Computed values

orthorhombic BiMoO₄ [Cmcm] by r2SCAN+U → relative change in magnetic moment per unit volumetric strain, (dM/M)/(dV/V) 0.82, B 122 GPa
triclinic FeMo₂Te₄ [P1] by r2SCAN+rVV10 → relative change in magnetic moment per unit volumetric strain, (dM/M)/(dV/V) 0.60, B 41.0 GPa
orthorhombic Tb₂Co₃Si₅ [Ibam] by r²SCAN (remark: 4f moments left out) → relative change in magnetic moment per unit volumetric strain, (dM/M)/(dV/V) 3.48, B 148 GPa
monoclinic V₆Mo [C2/m] by r²SCAN → relative change in magnetic moment per unit volumetric strain, (dM/M)/(dV/V) 22.9, B 150 GPa
tetragonal Ti₃Cu₂Au₂ [I4/mmm] by r²SCAN → relative change in magnetic moment per unit volumetric strain, (dM/M)/(dV/V) 1.13, B 156 GPa
hexagonal HfCrGe [P-62m] by r²SCAN → relative change in magnetic moment per unit volumetric strain, (dM/M)/(dV/V) 1.71, B 133 GPa
Y4CuZn [P4/mmm] by r²SCAN → relative change in magnetic moment per unit volumetric strain, (dM/M)/(dV/V) -1.29, B 54.2 GPa
cubic Mn₃GaC [Pm-3m] by r²SCAN → relative change in magnetic moment per unit volumetric strain, (dM/M)/(dV/V) 0.86, B 115 GPa
cubic Cr₂Pt₆B [Fm-3m] by r²SCAN → relative change in magnetic moment per unit volumetric strain, (dM/M)/(dV/V) 0.30, B 222 GPa
tetragonal Fe₃Ir₂Pt [P4/mmm] by r²SCAN → relative change in magnetic moment per unit volumetric strain, (dM/M)/(dV/V) 0.59, B 235 GPa
monoclinic Zr₂Ti₃Bi₂ [C2/m] by r²SCAN → relative change in magnetic moment per unit volumetric strain, (dM/M)/(dV/V) 1.75, B 92.4 GPa
GdOBr [P4/nmm] by r2SCAN+rVV10 → relative change in magnetic moment per unit volumetric strain, (dM/M)/(dV/V) 0.01, B 24.7 GPa
monoclinic Ba₂La₃Sn₄ [P2₁/c] by r²SCAN → relative change in magnetic moment per unit volumetric strain, (dM/M)/(dV/V) 0.90, B 41.8 GPa
monoclinic Mn₃NiP₄ [Pm] by r²SCAN → relative change in magnetic moment per unit volumetric strain, (dM/M)/(dV/V) 2.95, B 113 GPa
tetragonal SrN₂ [I4/mmm] by r²SCAN → relative change in magnetic moment per unit volumetric strain, (dM/M)/(dV/V) 0.43, B 71.8 GPa; vs lab value: bulk modulus 78 GPa (298 K, synchrotron powder XRD in a diamond-anvil cell)
LaCo13 [Fm-3c] by r²SCAN → relative change in magnetic moment per unit volumetric strain, (dM/M)/(dV/V) 0.52, B 178 GPa
orthorhombic FePt₂ [Cmcm] by r²SCAN → relative change in magnetic moment per unit volumetric strain, (dM/M)/(dV/V) 0.37, B 221 GPa
cubic V₆GaSb [Pm-3] by r²SCAN → relative change in magnetic moment per unit volumetric strain, (dM/M)/(dV/V) 7.19, B 164 GPa
orthorhombic MnTe₅ [Cmmm] by r2SCAN+rVV10 → relative change in magnetic moment per unit volumetric strain, (dM/M)/(dV/V) 0.26, B 26.6 GPa
tetragonal Nb₂WCr [P4/mmm] by r²SCAN → relative change in magnetic moment per unit volumetric strain, (dM/M)/(dV/V) 10.8, B 180 GPa
rhombohedral Sc₃Ir₄Sn [R-3m] by r²SCAN → relative change in magnetic moment per unit volumetric strain, (dM/M)/(dV/V) 2.20, B 187 GPa
tetragonal Sr₅Ag₂Zn [I4/mcm] by r²SCAN → relative change in magnetic moment per unit volumetric strain, (dM/M)/(dV/V) -1.38, B 22.9 GPa
tetragonal HfTiAg [P4/nmm] by r²SCAN → relative change in magnetic moment per unit volumetric strain, (dM/M)/(dV/V) 9.71, B 118 GPa
hexagonal ZrMn₆AlSn₅ [P-6m2] by r²SCAN → relative change in magnetic moment per unit volumetric strain, (dM/M)/(dV/V) 1.02, B 70.5 GPa
hexagonal LaCo₆Ge₄ [P-6m2] by r²SCAN → relative change in magnetic moment per unit volumetric strain, (dM/M)/(dV/V) 4.16, B 117 GPa
trigonal Ga₂CrTe₄ [P-3m1] by r2SCAN+rVV10 → relative change in magnetic moment per unit volumetric strain, (dM/M)/(dV/V) 0.42, B 31.4 GPa